cubic BN, +2% biaxial strain in the (110) plane / HSE06@PBE / theoretical minimum vertical band gap: 9.997 eV [experiment: BN (hexagonal (h-BN), P63/mmc): smallest direct gap = 6.4 eV (film, 300 K, photocurrent spectroscopy)]
NaCrTe (space group P4/nmm, No. 129) / DFT (r2SCAN) / crystallographic density Dx: 4.56 g cm⁻³ / E_compound − E_competing phases: 129 meV per atom / cohesive energy: 2.87 eV per atom
EuPdTe (space group P6_3/mmc, No. 194) / DFT (PBE) / enthalpy of formation: -1.1 eV per atom
ZrAu2Zn (space group Fm-3m, No. 225) / DFT (PBEsol) / enthalpy of formation: -0.5 eV per atom
SnSi4C5 (space group R3m, No. 160) / r2SCANh / theoretical largest gap near EF: 1.904 eV / theoretical energy of the lowest unoccupied state relative to the highest occupied state: 1.904 eV
LiTiIr2 (space group Cmcm) / DFT (r2SCAN) / crystallographic density Dx: 13.58 g cm⁻³ / E_compound − E_competing phases: 43 meV per atom / cohesive energy: 5.80 eV per atom / DOS at the Fermi level: 0.37 per eV per atom
MgZnSe2 (space group P3m1, No. 156) / SevenNet-l3i5 (machine-learned potential) (remark: without LO-TO splitting) / maximum zone-center phonon frequency (no LO-TO splitting): 276 cm^-1
Ag2HgTiS4 (space group I-4) / r2SCAN, static, by perturbation theory / static powder d_eff: 85.47 pm/V / max. static d_eff (all polarizations parallel): 116.77 pm/V
antifluorite Na2Te / hybrid DFT (HSE06) / theoretical direct band gap: 2.88 eV
NiRhF7 (space group P-1, No. 2) / r2SCAN+U / site magnetic moment (max.): 1.75 μ_B / magnetic polarization J: 0.35 T / energy change from FM to the most stable non-FM ordering: 1 meV per magnetic atom
KNaBe2F6 (space group P-1, No. 2) / r2SCAN+rVV10 / atomic volume: 14 Å^3/atom
Zr2Nb3Mo (space group R-3m, No. 166) / isotropic Eliashberg theory in PBEsol / isotropic Eliashberg Tc: 7.3 K